Calculated properties

Crystal & Space group & Case & lab value & Method & Remark & Result \\
\hline
Y4N2S3 & C2/m & - & - & r²SCAN & - & electron Fröhlich parameter α$_{e}$ 2.16; electron polaron binding energy 114 meV; e⁻ polaron eff. mass 1.9 mₑ; hole–LO-phonon Fröhlich coupling α$_{h}$ 1.59; E$_{b}$ (hole polaron) 84 meV; polaron effective mass m$_{p}$* (holes) 1.1 mₑ \\
Nd$_{2}$SnS$_{5}$ & Pbam, #55 & - & - & r²SCAN shifted to the HSE06 gap & - & n(0) 2.94; clamped-ion dielectric permittivity ε(∞) 8.64; n at 589 nm 3.19; static electronic birefringence 0.013; birefringence at a wavelength of 589 nm 0.208; absorption threshold for vertical transitions at α = 1 μm⁻¹ 0.78 eV \\
Pt$_{12}$FeMg$_{3}$ & P4/mmm, No. 123 & - & - & r²SCAN & - & shortest Fe–Pt distance 2.73 angstrom; closest Pt–Pt contact distance 2.73 angstrom; shortest Mg–Pt distance 2.77 angstrom \\
Ag$_{2}$Pd$_{3}$Sb$_{2}$ & R$\bar{3}$m, No. 166 & - & - & r²SCAN & - & free-carrier plasma energy without interband screening 5.32 eV; minimum unscreened ħω_p over polarizations 2.55 eV; ħω of the lowest plasmon 12.46 eV; plasmonic quality factor −ε$_{1}$/ε$_{2}$ at 633 nm 0.31; opaque-surface solar absorptance α$_{sol}$ 40 %; daylight transmittance of a 10 nm film 30 % \\
Cu$_{3}$CaK$_{2}$F$_{12}$ & C2/m, No. 12 & - & - & HSE06 & - & computed E$_{g}$ (one spin channel) 2.31 eV \\
AlBNP & Pmm2, No. 25 & - & - & OFR2 & - & mean density of states in a window of roughly ±0.2 eV centred on E$_{F}$ 0.164 states/eV per atom; average v$_{F}$ 8.347 10⁵ m/s \\
ordered ZnSn$_{0.5}$Ge$_{0.5}$N$_{2}$ & Pmn2$_{1}$, No. 31 & - & - & r²SCAN & - & E$_{form}$ -0.20 eV per atom \\
GaCa$_{3}$N$_{3}$ & Cmcm, No. 63 & - & - & r²SCAN & - & rms displacement of Ca along the a axis at 298 K 0.083 angstrom; root mean square displacement (RMSD) of Ca along the crystallographic b axis at 298 K 0.087 angstrom; rms thermal displacement of Ca atoms parallel to c at 298 K 0.079 angstrom; rms displacement of Ga along the a axis at 298 K 0.075 angstrom; root mean square displacement (RMSD) of Ga along the crystallographic b axis at 298 K 0.073 angstrom; rms thermal displacement of Ga atoms parallel to c at 298 K 0.074 angstrom \\
GaY$_{2}$P & Cmcm, No. 63 & - & - & derived from r²SCAN and from the RPA on formation and cohesion (on r²SCAN's orbitals) & - & absolute deviation of the functional's formation energy E$_{f}$ from the RPA value 0.03 eV per atom \\
CrBaSe$_{2}$F & P2$_{1}$/m, No. 11 & - & - & r²SCAN & - & mean on-site force constant Φ$_{ii}$ of Ba 81 N/m; mean on-site force constant Φ$_{ii}$ of Cr 176 N/m; mean on-site force constant Φ$_{ii}$ of Se 98 N/m; mean on-site force constant Φ$_{ii}$ of F 95 N/m \\
Ta4Mo3Rh & Pmmm & - & - & r²SCAN & - & hyperbolic bandwidth 0.00 eV; absorptive part ε$_{2}$ of the interband dielectric function averaged from 800 to 2500 nm 45 \\
Ni$_{7}$Ge$_{4}$ & Imm2, No. 44 & - & - & r²SCAN & - & computed band gap 0.00 eV \\
Zn$_{2}$ScO$_{6}$P & C2/c, No. 15 & - & - & r²SCAN & - & electron band mass 0.47 mₑ \\
alpha-quartz SiO$_{2}$ & P3$_{2}$21, No. 154 & V$_{\mathrm{O}}$-Hf$_{\mathrm{Si}}$ associate & - & HSE06 & - & pairing energy for Hf$_{\mathrm{Si}}$ (q = 0) + V$_{\mathrm{O}}$ (q = 0) -> (Hf$_{\mathrm{Si}}$–V$_{\mathrm{O}}$) (q = 0) (isolated defects minus complex) 0.06 eV; pairing energy for Hf$_{\mathrm{Si}}$ (q = 0) + V$_{\mathrm{O}}$ (q = -1) -> (Hf$_{\mathrm{Si}}$–V$_{\mathrm{O}}$) (q = -1) (isolated defects minus complex) 0.74 eV \\
gamma-Sr$_{2}$GeSe$_{4}$ & - & - & - & r²SCAN+rVV10 and r²SCAN & - & stiffness matrix element C$_{44}$ 18.9 GPa; stiffness matrix element C$_{55}$ 16.6 GPa; stiffness matrix element C$_{66}$ 17.5 GPa \\
ordered Hg$_{0.5}$Cd$_{0.5}$S & R3m, No. 160 & - & - & r²SCAN+SOC & The undoped crystal's own electrons and holes change the coefficient by 10 μV/K or more up to 10¹⁸ per cm³ at 600 K and up to 10¹⁹ at 900 K, and the second set's often at heavier doping and lower temperature too. Those values, of which some even have their sign reversed, hang on the gap, and on giving electrons and holes the same relaxation time. r2SCAN usually makes a gap too narrow. HSE06 gives these bands a gap of 1.11 eV & 300 K conductivity-to-relaxation-time ratio (undoped) 8.6e-05 ×10¹⁸ per Ω m s; 600 K conductivity-to-relaxation-time ratio (undoped) 0.035 ×10¹⁸ per Ω m s; 900 K conductivity-to-relaxation-time ratio (undoped) 0.31 ×10¹⁸ per Ω m s \\
SnCrGe & I4mm, No. 107 & - & - & PET-OMat-S (machine-learned potential) & - & mean atomic volume 16.5 Å³ per atom \\
NpOBr & P4/nmm & - & - & r²SCAN+rVV10 & - & energy separation to the next valence band of the same spin 0.00 eV \\
AlIn$_{2}$FeO$_{6}$ & R3, No. 146 & for T = 600 K & - & r²SCAN+U & - & frequency at which the normalised accumulated lattice thermal conductivity reaches 50% 69 cm-1; frequency at which the normalised accumulated lattice thermal conductivity reaches 90% 135 cm-1 \\
SrIn2P2 & P63/mmc & - & - & r²SCAN and r²SCAN+rVV10 & - & ε(0) 15.7 \\
zinc-blende CdSe & F$\bar{4}$3m, No. 216 & - & CdSe (F-43m): electron mass 0.119 m_e (film, doped, 10.5 nm, 4.2 K, cyclotron resonance) & r²SCAN+rVV10 & - & electron band mass 0.10 mₑ \\
PbC$_{10}$N$_{2}$H$_{8}$Br$_{2}$ & C2/m, No. 12 & - & - & r²SCAN+rVV10 & - & K/G 2.49; v$_{l}$ 3.16 km s⁻¹; transverse speed of sound 1.62 km s⁻¹; mean sound velocity v$_{m}$ 1.81 km s⁻¹; characteristic Debye temperature Θ 227 K; glass limit of κ$_{lat}$ 0.63 W/m-K \\
film of orthorhombic GeAsSe (001) on tetragonal AgYTe$_{2}$ (001) & - & - & - & r²SCAN+rVV10 & - & interface separation energy 0.30 J/m²; d$_{min}$ (film–substrate) 3.23 angstrom; interfacial dipole shift -0.16 eV \\
PbSiAs2 & I-42d & - & - & HSE06+D3 & - & computed band gap 0.34 eV \\
InPd$_{2}$Ge & P2$_{1}$/m, No. 11 & - & - & r²SCAN & - & optical reflectivity R at 450 nm 56 %; optical reflectivity R at 550 nm 57 %; optical reflectivity R at 633 nm 58 %; optical reflectivity R at 650 nm 59 % \\
ScOBr & Pmmn, No. 59 & - & - & r²SCAN+rVV10 & - & mean Bader effective charge Q$_{B}$ of Sc 2.04 e; mean Bader effective charge Q$_{B}$ of O -1.37 e; mean Bader effective charge Q$_{B}$ of Br -0.67 e \\
ZnNbTi & Imm2, No. 44 & - & - & PBEsol & - & E$_{form}$ -0.07 eV per atom \\
NiPt$_{2}$Mg & P4/mmm, No. 123 & ISPIN = 1 & - & r²SCAN & - & mean density of states in a window of roughly ±0.4 eV centred on E$_{F}$ 0.909 states/eV per atom; E − E(FM start) 118.8 meV per Ni atom \\
V$_{4}$SrO$_{9}$ & P4/n, No. 85 & - & - & r²SCAN+U & - & bandgap pressure coefficient α$_{P}$ -9.2 meV/GPa; computed V(dE_g/dV) 0.33 eV; computed direct-gap volume deformation potential a$_{V}$ 0.33 eV; log-log slope of magnetic moment versus volume 0.11; K 35.8 GPa \\
In6Se7 & P21/m & In vacancy, site 2e at 0.47 0.25 0.77, in the growth that favours it most & - & r²SCAN+rVV10 with HSE06 band edges & - & formation energy for E$_{F}$ in the middle of the band gap -0.11 eV \\
Bi$_{2}$VLu & P2$_{1}$/m, No. 11 & - & - & r²SCAN+rVV10 & - & E$_{form}$ -0.42 eV per atom \\
Zn$_{3}$FeTi$_{2}$ & P6$_{3}$/mmc, No. 194 & - & - & r²SCAN & - & E$_{form}$ -0.19 eV per atom \\